Calculated properties

At the r2SCAN+D4 level, HgNb$_{2}$O$_{6}$ in C2/m, No. 12 shows a mean atomic volume of 13.5 A^3/atom.
According to r2SCAN, Ca4GeS5 in I4 has a mean atomic volume of 22.8 A^3/atom.
According to r2SCAN+rVV10, RbNb$_{3}$O$_{2}$N$_{4}$ in C2/c, No. 15 has a mean atomic volume of 15.2 A^3/atom.
As measured, K2Se (Fm-3m) at ambient pressure has a volume of 37.69 Å³/atom (diffraction). At the PET-OMAD-S+D3(BJ) (machine-learned potential) level, antifluorite dipotassium selenide (at 2 GPa) shows a mean atomic volume of 31.8 A^3/atom.
At the r2SCAN+rVV10 level, PdPt$_{2}$S$_{6}$ in R-3m, No. 166 shows a mean atomic volume of 18.9 A^3/atom.
According to r2SCAN, gamma-molybdenum monocarbide in P-6m2, No. 187 has a mean atomic volume of 10.3 A^3/atom.
According to PBE, Rh9Ga5 in C2/m has a mean atomic volume of 14.1 A^3/atom.
At the optB88-vdW level, SnGeSSe in R3m, No. 160 (-1.5% biaxial strain in the (0001) plane) shows a mean atomic volume of 24.3 A^3/atom.
At the r2SCAN level, LaYO$_{3}$ (lanthanum yttriate) in R3c, No. 161 shows a mean atomic volume of 15.7 A^3/atom.
As measured, Li3As (P63/mmc) has a volume of 16.27 Å³/atom (diffraction). According to PBE, Li3As in P6/mmm has a mean atomic volume of 21.9 A^3/atom.
According to r2SCAN, NaLaMn2Si2 in P4mm has a mean atomic volume of 20.9 A^3/atom.
When MgS (Fm-3m) is measured, the volume is 17.61 Å³/atom (diffraction). According to PET-OMat-S (machine-learned potential), rocksalt magnesium sulphide has a mean atomic volume of 17.8 A^3/atom.
In experiments on Nb5Sb4 (I4/m), the volume is 21.02 Å³/atom (diffraction). According to vdW-DF3-opt2, Nb$_{5}$Sb$_{4}$ in I4/m, No. 87 has a mean atomic volume of 21.1 A^3/atom.
At the r2SCAN+rVV10 level, Na$_{3}$Cu$_{8}$Se$_{8}$ in P-3m1, No. 164 shows a mean atomic volume of 19.7 A^3/atom.
In experiments on ZnSe (P63mc), the volume is 22.39 Å³/atom (diffraction). At the MACE-MPA-0 (machine-learned potential) level, 2H-zinc(II) selenide shows a mean atomic volume of 23.8 A^3/atom.
According to PBEsol, Pd2Ge in P63/mmc has a mean atomic volume of 14.6 A^3/atom.
In experiments on NiZn (P4/mmm), the volume is 12.19 Å³/atom (diffraction). At the r2SCAN level, tetragonal NiZn shows a mean atomic volume of 11.6 A^3/atom.
At the r2SCAN level, La$_{6}$TlPb in Fm-3m, No. 225 shows a mean atomic volume of 33.0 A^3/atom.
According to PBE, AgSnF$_{8}$ in C2/m, No. 12 has a mean atomic volume of 16.3 A^3/atom.
According to r2SCAN, Ni$_{2}$Al in P6$_{4}$22, No. 181 has a mean atomic volume of 11.4 A^3/atom.
According to rigid-ion Morse (force field), GeSi$_{3}$O$_{8}$ in P-4m2, No. 115 has a mean atomic volume of 17.9 A^3/atom.
At the r2SCAN level, MgAlGe in Pnma, No. 62 shows a mean atomic volume of 18.4 A^3/atom.
In the lab, CsCl (Pm-3m) at ambient pressure shows a volume of 35.04 Å³/atom (diffraction). According to PET-OMAD-S (machine-learned potential), B2 caesium chloride (at 1.5 GPa) has a mean atomic volume of 31.3 A^3/atom.
According to r2SCAN, Zr$_{3}$Ti$_{5}$Mo in P-62m, No. 189 has a mean atomic volume of 19.3 A^3/atom.